Heusler LuPd2Sn by LDA => DOS within ~0.2 eV of E_F 0.433 states/eV per atom, mean carrier speed at the Fermi energy 5.663 10⁵ m/s
ordered Cs0.5Li0.5F (C2/c) by r2SCAN => volume per atom 18 Å³ per atom [lab value: volume 17.88 Å³/atom (diffraction)]
YPtSn (P-62m) by r2SCAN => volume per atom 22 Å³ per atom
InGaSSe (R3m), sheet, 1 layer by PBE+D3(BJ) => enthalpy of formation -0.5 eV atom⁻¹
W2MoReS8 (P3m1) by r²SCAN+rVV10 => DOS within ~0.4 eV of E_F 0.237 states/eV per atom
sodium selenate (Na2SeO4) (Fddd) by the RPA on the volume (on PBEsol's orbitals) => RPA equilibrium volume 13.83 Å³ per atom [lab value: volume 13.94 Å³/atom (diffraction)]
Al3P2N (Cmc21) by PBEsol+D3(BJ) (remark: doubtful) => conduction-band effective mass 0.35 m_0
cotunnite-type calcium hydride, (001) slab by r²SCAN+rVV10 => E_surf 0.8 J/m2
SbIO2F4 (P-1) by r²SCAN+D4 => net magnetization 0.0 μ_B/atom
NaNCO (R3m), neutral point defect V_Na, 52-atom supercell by r2SCAN => mean radial shift ⟨Δr⟩ of the defect's first neighbours (negative if inward) 0.348 Å, largest displacement of a host atom 0.465 Å
BaMnZnP2 (I-4m2) by r²SCAN linear response, Monte Carlo => Néel point calculated by the linear-response method 349 K
TiZrVC2 (R3m) by PET-OMat-S (machine-learned potential) (remark: without LO-TO splitting) => maximum zone-center phonon frequency (no LO-TO splitting) 631 cm⁻¹
Li13Pb3 (R-3m) by r2SCAN => enthalpy of formation -0.3 eV atom⁻¹
nickeline (nickel arsenide), (11-20) in-plane biaxial strain of +1% by PET-OMat-S (machine-learned potential) => volume per atom 14 Å³ per atom [lab value: unstrained NiAs (P63/mmc): volume 14.07 Å³/atom (diffraction)]
ordered Ta0.5Nb0.5P (P4/mmm) by PBEsol => softest optical mode frequency at q = 0 (negative if unstable) -125.6 cm⁻¹
zirconia (ZrO2) (P42/nmc) by r2SCAN => theoretical bandgap energy 4.7 eV [lab value: band gap 5.8 eV (tetragonal)]
AgS (Cmcm), wavelength: 633, thickness: 10 by PBE, for the best-conducting or the mean polarisation => lowest plasmon energy ħω_p (highest-conductivity or averaged polarization) 1.68 eV
ThZr5Pt3 (Fmm2) by r2SCAN => volumetric mass density 11.07 g/cc, crystal binding energy relative to isolated atoms 6.51 eV atom⁻¹, electronic DOS g(E_F) 0.916 per eV per atom
NaPdH2 (P4/mmm) by r2SCAN => bulk resistivity at room temperature 4 μΩ-cm
Li2CuSb (F-43m) by r2SCAN => volumetric mass density 5.30 g/cc, crystal binding energy relative to isolated atoms 2.87 eV atom⁻¹
AlB2-type scandium diboride, under 6 GPa by PBEsol => DOS within ~0.2 eV of E_F 0.301 states/eV per atom, mean carrier speed at the Fermi energy 6.141 10⁵ m/s, direction-averaged Drude plasma frequency 5.752 eV, unscreened plasma energy in the basal plane 5.894 eV, c-axis Drude plasma frequency 5.459 eV, orientation-averaged ρλ product 9.492 10⁻¹⁶ Ω m²
ScIr2B2 (Fddd), spin-unpolarized by r2SCAN => volumetric mass density 10.86 g/cc, crystal binding energy relative to isolated atoms 6.85 eV atom⁻¹, electronic DOS g(E_F) 0.51 per eV per atom
GaAs with 10^18.1 beryllium dopant atoms per cubic centimetre, synthesized at 600 °C with the anion share set to 0.42 by r²SCAN => log10 of the hole concentration in cm⁻³ 18.08, supersaturation in energy terms -0.783 eV
AlSb (F-43m) by PBE+SOC => volume per atom 30 Å³ per atom [lab value: volume 28.86 Å³/atom (diffraction)]
Mg4BeH4(BH4)6 (P-4) by r2SCAN => volumetric mass density 0.61 g/cc, crystal binding energy relative to isolated atoms 3.12 eV atom⁻¹
NeSrTa2O6 (Amm2) by HSE06 => net magnetization 0.0 μ_B/atom
NaLiNb2O6 (R3), (1,1) superlattice by HSE06 => theoretical bandgap energy 4.7 eV
Rb2Zn3O4 (Iba2) by r²SCAN+rVV10 => volumetric mass density 5.43 g/cc, crystal binding energy relative to isolated atoms 3.61 eV atom⁻¹
mottramite (lead copper vanadate hydroxide) by a study of an altermagnet's splitting in HSE06 (with r²SCAN's k-mesh correction) (remark: from a coarse k-mesh) => average altermagnetic spin splitting (HSE06) 0.013 eV
LuPd2Cd (Fm-3m) by r²SCAN, for the best-conducting or the mean polarisation => lowest plasmon energy ħω_p (highest-conductivity or averaged polarization) 6.14 eV
SnSiO4 (C2221), (110) surface, 15.8 Å film by PBE => avg. NN distance r_NN 1.703 Å, slab thickness between the outermost nuclei 13.50 Å, minimum nearest-neighbour distance 1.619 Å
hcp ruthenium by PBE => volumetric mass density 12.19 g/cc, energy relative to competing phases 1 meV/atom, crystal binding energy relative to isolated atoms 6.76 eV atom⁻¹, electronic DOS g(E_F) 0.83 per eV per atom [lab value: density 12.1 g/cm³ (hcp), cohesive energy 155.5 kcal/mol, or 6.743 eV per atom (enthalpy of sublimation)]